Computed values

r2SCAN with HSE06 band edges gives Zr on In's site in ZnIn2SnP4 [I-42m] (in the growth that favours it most) (remark: further charges may be stable) a defect formation energy with E$_F$ halfway between the VBM and CBM of 1.85 eV.

the RPA on the spins' coupling (on r2SCAN+U's orbitals) gives Cr2O(PO4) [C2/c] a RPA energy difference ΔE = E(AFM) − E(FM) of -93 meV per magnetic atom.

r2SCAN+rVV10 predicts that Mg$_2$CdBr$_6$·12H$_2$O [R$\bar{3}$, rhombohedral] has an electron effective mass in the ab plane of 0.55 m_e and a m$_e$*[001] of 0.51 m_e.

r2SCAN+rVV10 predicts that Im-3m V(110) on Ia-3 Gd2O3(110), fit 2 has a minimum interfacial distance of 1.95 Å and an interface dipole potential step ΔV of 3.29 eV.

r2SCAN predicts that the terbium copper antimonide TbCuSb$_2$ [P4/nmm, tetragonal] has a Δ$_{SC}$ (no 4f moments) of 0.035 meV, a London penetration depth in the absence of 4f moments of 46 nm, a superconducting coherence length without 4f magnetic moments of 3600 nm, a phonon-enhanced Sommerfeld coefficient of 4.1 mJ/(K² mol of formula units), a DOS at E$_F$ summed over both spin channels of 0.31 per eV per atom and a Drude plasma frequency of 5.1 eV.

PBEsol gives triclinic copper tungstate (at 1.5 GPa) a V/N of 10.8 Å³ per atom. When CuWO4 (P-1) at ambient pressure is measured, the volume is 11.10 Å³/atom (diffraction).

r2SCAN gives the zinc hafnium nitride ZnHfN$_2$ [P3m1, trigonal] (at 5 GPa) a relative change in volume ΔV/V$_0$ of -2.294 %.

r2SCAN + spin-orbit coupling predicts that electron transport in ruthenium boride Ru$_2$B$_3$ [P6$_3$/mmc, hexagonal] (remark: The undoped crystal's own electrons and holes change the coefficient by 10 μV/K or more up to 10²¹ per cm³ at 300 K, up to 10²¹ at 600 K and up to 10²¹ at 900 K, and the second set's often at heavier doping and lower temperature too. Those values, of which some even have their sign reversed, hang on the overlap, and on giving electrons and holes the same relaxation time. r2SCAN can close a real gap) has a S at carrier concentration 1e+18 cm⁻³ and T = 300 K of 2 μV/K, a S at carrier concentration 1e+19 cm⁻³ and T = 300 K of 2 μV/K, a S at carrier concentration 1e+20 cm⁻³ and T = 300 K of 2 μV/K and a S at carrier concentration 1e+21 cm⁻³ and T = 300 K of 1 μV/K.

r2SCAN+rVV10 gives CdN$_2$H$_6$Br$_2$ [C2/m, monoclinic] a ΔE$_{hull}$ of 0.0 meV per atom, an energy of cohesion of 3.17 eV per atom and a calculated density of 3.48 g/cc.

r2SCAN + spin-orbit coupling gives the calcium zinc zirconium sulfide Ca$_2$ZnZrS$_5$ [Cmc2$_1$, orthorhombic] a spin-splitting energy ΔE (VB) of 0.00 meV and a conduction band spin-splitting energy of 0.00 meV.

HSE06 predicts that Zn6S3Se2Te [P3m1] (+0.75% biaxial strain in the (0001) plane) has a softest optical mode frequency at q = 0 (negative if unstable) of 32.98 cm^-1.

r2SCAN+rVV10 predicts that amorphous As20Te60S13Se7 (remark: a learned potential made the glass; this method failed its lab check; its conductivities tend to be low) has a κ$_{AF}$(300 K) of 0.136 W m⁻¹ K⁻¹ and a thermal diffusivity coefficient at 300 K of 0.112 mm²/s.

r2SCAN gives the Y-Ru-Au compound Y$_3$Ru$_2$Au [P4/mmm, tetragonal] (remark: metallic, and in good metals electrons carry most of the heat) a Wiedemann–Franz electronic thermal conductivity at 300 K of 71 W m⁻¹ K⁻¹, a bulk modulus divided by modulus of rigidity of 2.62, a longitudinal speed of sound of 4.27 km s⁻¹, a transverse speed of sound of 2.15 km s⁻¹, a Debye sound velocity v$_D$ of 2.41 km s⁻¹, a θ$_D$ of 261 K and a minimum lattice thermal conductivity of 0.63 W m⁻¹ K⁻¹.

r2SCAN+rVV10 with HSE06 band edges predicts that a Sr$_{\mathrm{Au}}$ center in strontium gold sulfide SrAu$_2$S$_2$ [I4$_1$/amd, tetragonal] has an ε(+1/0) − E$_v$ of 1.77 eV, an E$_c$ − ε(+1/0) of 0.66 eV, an ε(0/-1) − E$_v$ of 2.24 eV and an E$_c$ − ε(0/-1) of 0.19 eV.

r2SCAN gives the strontium platinum gold antimonide Sr$_2$Pt$_4$AuSb$_3$ [P$\bar{4}$m2, tetragonal] an electronic density of states N(E$_F$) with SO coupling of 0.39 per eV per atom.

r2SCAN+rVV10 predicts that a (102) slab of bismuth indium sulfide BiInS$_3$ [Pnma, orthorhombic] (S termination above Bi) has a filled surface-state level above E$_v$ of 0.16 eV, an onset of empty surface states below the bulk CB edge of 0.18 eV and a directionally averaged tensile surface stress of 0.2 N/m.